Computed values

## Ta3V3Ir2 in R32
r2SCAN results
volume per atom: 15.3 A^3/atom

## FeRuO$_{4}$ in I4$_{1}$md, No. 109, at 300 K
r²SCAN+U results
upper cut-off frequency enclosing 50% of the integrated spectral thermal conductivity κ(ω) for 100 nm grains: 116 cm⁻¹
upper cut-off frequency enclosing 90% of the integrated spectral thermal conductivity κ(ω) for 100 nm grains: 231 cm⁻¹

## Bi$_{2}$InO$_{6}$ in P4$_{2}$/mnm, No. 136
r²SCAN+rVV10 results
spectral width of the transparent region above the lowest plasmon frequency: 1.24 eV
hyperbolic window width ΔE: 0.00 eV
chroma √(a*² + b*²): 12
L* value: 45
CIELAB a*: -6
CIE b*: -10

## Ba$_{3}$Nb$_{2}$VO$_{9}$ in P$\bar{3}$m1, No. 164
r²SCAN+U results
net spin moment: 0.00 μB per atom

## stannite Cu$_{2}$CdSnS$_{4}$ in I$\bar{4}$2m, No. 121, +2.4% uniaxial strain along [001]
LAK results
calculated VBM–CBM gap: 0.54 eV
experimental value: unstrained Cu2CdSnS4 (I-42m): band gap = 1.38 eV

## MnS$_{6}$Br$_{2}$ in C2/m, No. 12
r²SCAN+rVV10 results
in-plane electron effective mass: 1.1 m0
electron effective mass m$_{n}$* (density of states): 1.2 m0
effective density of states in the conduction band at 300 K: 3.4e+19 per cm³
energy offset of the next same-spin conduction band: 0.15 eV
hole effective mass: 3.6 m0
m$_{h}$* (∥ layers): 3.2 m0

## Pd$_{4}$S (112) surface in P$\bar{4}$2$_{1}$c, No. 114
r2SCAN results
surface energy: 1.16 J m-2

## hexagonal GeSb4Te7 in P-3m1, Ge and Sb on each other's sites, charge: 0
r²SCAN+rVV10 results
ΔE for site exchange of a nearby atom pair: 0.07 eV